Calculated properties

Crystal  Space group  measured  Method  Shear modulus of elasticity [GPa]  Modulus of elasticity [GPa]
Na2Al2O(BO3)2  Cm  -  r2SCAN+rVV10  25.2  62.8
MoCo₂B₄  Immm, no. 71  Young's modulus 420 GPa (nanoindentation)  PBE  182  456
Ni₂CdB₂  Cmmm, no. 65  -  r²SCAN  76  199
CsLuO₂  P6₃/mmc, no. 194  -  r²SCAN  49  125